{"formula": "strontium nickel rhenium oxide (Sr2NiReO6)", "sg": "Fm-3m, #225", "expt.": "Sr2NiReO6 (I4/m): volume = 12.17 Å³/atom (diffraction)", "xc": "DFT-r2SCAN", "volume [Å³/atom]": 12.2}
{"formula": "Hf2MnFe", "sg": "Fm-3m", "xc": "DFT-r2SCAN", "log moment slope with log volume": 1.33, "hydrostatic bulk modulus [GPa]": 93.6}